Simulation summary

Within PET-OMat-S (machine-learned potential), ordered Mg1.5Zn0.5Si in Pn-3m, #224 is found to have an average volume per atom of 20 Å³ per atom.
SnH3Br in Cmc21 was studied in rVV10, where its average volume per atom equals 19 Å³ per atom.
Within DFT-r2SCAN, NaPd2Ag in I4/mmm, #139 is found to have an average volume per atom of 16 Å³ per atom.
Within DFT-r2SCAN, TiFeCoSn in F-43m is found to have an average volume per atom of 14 Å³ per atom.
La5In3S in P-1, #2 was studied in DFT-r2SCAN, where its average volume per atom equals 31 Å³ per atom.
21H-SiC (-3% (0001) biaxial strain) was studied in r2SCAN+D3(BJ), where its average volume per atom equals 10 Å³ per atom. In experiments on unstrained SiC (R3m), the volume is 10.33 Å³/atom (diffraction).
MgHf3 in I4/mmm, #139 was studied in DFT-r2SCAN, where its average volume per atom equals 22 Å³ per atom.
TaBeB in P-6m2, #187 was studied in DFT-r2SCAN, where its average volume per atom equals 10 Å³ per atom.